{"compound": "Cs4H10Mg3", "space_group": "Cmce", "system": "hole-type charge carriers", "method": "HSE06+SOC", "highest power factor over relaxation time (300 K) [×10¹⁰ W/(m K² s)]": 14, "highest power factor over relaxation time (600 K) [×10¹⁰ W/(m K² s)]": 22, "highest power factor over relaxation time (900 K) [×10¹⁰ W/(m K² s)]": 26}
{"compound": "BaNiSi2", "space_group": "Pmmn", "method": "DFT (r2SCAN)", "elongation of the equilibrium shape": 1.08, "flatness of the equilibrium shape": 1.32, "share of the equilibrium shape on its main form of face [%]": 33.8, "mean surface energy of the equilibrium shape [J/m²]": 0.81, "formation energy of a 5 nm particle [eV per atom]": -0.431, "sphericity of the equilibrium shape": 0.90}
{"compound": "BLaN2", "space_group": "P-1", "method": "DFT (r2SCAN)", "volume [Å³ per atom]": 12.8, "expt.": "volume 12.64 Å³/atom (diffraction)"}
{"compound": "Bi2La4O9", "space_group": "P1", "method": "DFT (r2SCAN)", "strongest infrared line [cm-1]": 292, "strongest infrared line's intensity [km/mol]": 1600, "total infrared intensity [km/mol]": 13524, "highest polar longitudinal frequency [cm-1]": 604}
{"compound": "Cl2F2NaTi", "space_group": "C2/c", "method": "r2SCAN+U", "Neel temperature [K]": 0.78, "mean field temperature [K]": 1.9, "Curie Weiss temperature [K]": -1.9, "magnon bandwidth [meV]": 0.96, "fastest magnon speed [km/s]": 0.49}
{"compound": "AsCo2Te", "space_group": "P-6m2", "method": "DFT (r2SCAN)", "quadrupole coupling size (As) [MHz]": 70.3, "highest NQR line (As) [MHz]": 35.1, "field gradient Vzz (Te) [×10²¹ V/m²]": 2.15, "field gradient's asymmetry (Te)": 0.00}
{"compound": "Cu6GePd2", "space_group": "C2/m", "method": "DFT (r2SCAN)", "interband ε2 (3 eV)": 10, "interband ε2 (5 eV)": 5.4}
{"compound": "RbNa2Np2O7", "space_group": "I4/mmm", "method": "DFT (r2SCAN)", "volume [Å³ per atom]": 15.1}
{"compound": "CrLiS4Sn", "space_group": "Imma", "system": "600 K", "method": "DFT (r2SCAN)", "frequency below which heat is carried in 100 nm grains (50%) [cm-1]": 64, "frequency below which heat is carried in 100 nm grains (90%) [cm-1]": 208}
{"compound": "C3S6ScTa6", "space_group": "C2/m", "method": "DFT (r2SCAN)", "interband ε2 (3 eV)": 9.6, "interband ε2 (5 eV)": 9.1}
{"compound": "BiCuO8W2", "space_group": "P-1", "method": "DFT (r2SCAN)", "electron mass (at 16° from [1−10]) [m_e]": 1.1, "electron mass (at 14° from [11−1]) [m_e]": 1.3, "electron mass (at 14° from [111]) [m_e]": 3.4}
{"compound": "wurtz-kesterite Li2Se4SnZn", "system": "Cu atom occupying a Zn lattice site", "method": "hybrid DFT (HSE06)", "transition level above valence band (0/-1) [eV]": 1.06, "transition level below conduction band (0/-1) [eV]": 1.51}